| Compound | Space group | Case | Method | Absolute entropy at 298.15 K [J/(mol K)] | experiment |
|---|---|---|---|---|---|
| TaZrN<sub>2</sub> | P-3m1, no. 164 | - | PBEsol | 81.72 | - |
| WB<sub>2</sub> | R-3m, no. 166 | - | PET-OMAD-S (machine-learned potential) | 44.16 | - |
| Ga2BAs3 | P3m1 | - | PET-OMAD-S (machine-learned potential) | 171.84 | - |
| Bi2O2Se | I4/mmm | at 5 GPa | r2SCAN | 161.55 | Bi2O2Se (I4/mmm): standard entropy = 180 J/(mol K) (at 298 K, from decomposition pressures) |
| Hf2N2S | P-3m1 | - | PET-OMAD-S (machine-learned potential) | 110.00 | - |
| Pb4SSe3 | P4/mmm | - | PBEsol | 393.84 | - |
| Zn<sub>2</sub>SrN<sub>2</sub> | P-3m1, no. 164 | - | PBEsol | 124.20 | - |
| Be<sub>2</sub>MgN<sub>2</sub> | P-3m1, no. 164 | - | r2SCAN | 42.055 | - |
| Ag<sub>2</sub>BaSe<sub>2</sub> | I4/mmm, no. 139 | - | PBEsol | 238.40 | - |
| CaAl2Te4 | I422 | - | PET-OMAD-S (machine-learned potential) | 284.48 | - |
| hcp Rh | P63/mmc | - | PBEsol | 32.02 | Rh (Fm-3m): standard entropy = 31.6 J/(mol K) (298.15 K) |
| AgPt | P-6m2, no. 187 | - | r2SCAN | 82.44 | - |